Computed values

## Cs2Sm2USe6 (space group C2/m, no. 12)
r2SCAN+rVV10 results
volume per atom: 35.6 Å^3/atom

## Ca4Ga2Si5 (space group P2/m, no. 10)
r²SCAN results
volume per atom: 21.9 Å^3/atom

## Ba3SrNb2O9 (space group P-3m1, no. 164), (0001) in-plane biaxial strain of +2.4%
LDA results
volume per atom: 15.2 Å^3/atom
observed: unstrained Ba3SrNb2O9 (P63/mmc): volume 16.33 Å³/atom (diffraction)

## dehydroxylated pyrophyllite (Al2Si4O11) (space group P-1), -0.75% uniaxial strain along [010]
rVV10 results
volume per atom: 13.1 Å^3/atom
observed: unstrained Al2Si4O11 (P-1): volume 13.02 Å³/atom (diffraction)

## Ba3Ir3In (space group Cmcm)
r²SCAN results
volume per atom: 27.9 Å^3/atom

## B2 IrAl (space group Pm-3m, no. 221), (111) in-plane biaxial strain of +1.5%
r²SCAN results
volume per atom: 13.7 Å^3/atom

## Mo3CoP4 (space group Pm)
r2SCAN+rVV10 results
volume per atom: 13.9 Å^3/atom

## Cr3As (space group Pm-3n, no. 223)
r²SCAN results
volume per atom: 13.1 Å^3/atom